Compound  Space group  System  experiment  Theory  Remark  Result
TaNbMo₂  P2/m  -  -  PBEsol  -  density of states N(E) averaged over approximately E_F ± 0.2 eV 0.641 states/eV per atom; Fermi velocity averaged over the Fermi surface 6.321 10⁵ m/s; modulus of rigidity (Hill average) 83.89 GPa; VRH Young's modulus 225.2 GPa; ħω_p (directional average) 7.813 eV; ρ_0λ averaged over transport directions 6.869 10⁻¹⁶ Ω m²
body-centered tetragonal indium  -  under biaxial strain of +0.5% in the (001) plane  unstrained In (I4/mmm): plasma energy 10.9 eV (unrestricted Drude plus two-Lorentz fit)  AM05  -  density of states N(E) averaged over approximately E_F ± 0.2 eV 0.449 states/eV per atom; Fermi velocity averaged over the Fermi surface 15.29 10⁵ m/s; ħω_p (directional average) 10.64 eV; ω_p (basal plane) 10.77 eV; intraband plasma energy for polarisation parallel to the c axis 10.39 eV; ρ_0λ averaged over transport directions 7.128 10⁻¹⁶ Ω m²
nickel monosilicide  Pmmn  uniaxial strain ∥ [010]: -1.2%  -  WC  -  density of states N(E) averaged over approximately E_F ± 0.2 eV 0.277 states/eV per atom; Fermi velocity averaged over the Fermi surface 5.823 10⁵ m/s
face-centered cubic elemental silver  -  +1.5% (001) biaxial strain, out-of-plane dimension fixed  -  WC  doubtful  density of states N(E) averaged over approximately E_F ± 0.2 eV 0.270 states/eV per atom
RhCuAg₂  P4/mmm  -  -  PBEsol  -  density of states N(E) averaged over approximately E_F ± 0.2 eV 0.844 states/eV per atom; Fermi velocity averaged over the Fermi surface 3.791 10⁵ m/s; spin polarization ratio near the Fermi energy -25.79 %; modulus of rigidity (Hill average) 51.19 GPa; VRH Young's modulus 138.9 GPa; c11 245.5 GPa
TiCoCu2  P4mm  -  -  r2SCAN  doubtful  density of states N(E) averaged over approximately E_F ± 0.2 eV 0.526 states/eV per atom
ZrNi2Si2  I4/mmm  -  -  PBEsol  -  density of states N(E) averaged over approximately E_F ± 0.2 eV 0.581 states/eV per atom; modulus of rigidity (Hill average) 87.32 GPa; VRH Young's modulus 226.4 GPa; c11 276.8 GPa; c12 112.2 GPa; c13 150.9 GPa
hcp zinc  -  -  plasma energy 10 eV, plasma energy 10.01 eV  PBEsol  -  density of states N(E) averaged over approximately E_F ± 0.2 eV 0.194 states/eV per atom; Fermi velocity averaged over the Fermi surface 13.59 10⁵ m/s; ħω_p (directional average) 9.098 eV; ω_p (basal plane) 8.051 eV; intraband plasma energy for polarisation parallel to the c axis 10.89 eV; ρ_0λ averaged over transport directions 9.421 10⁻¹⁶ Ω m²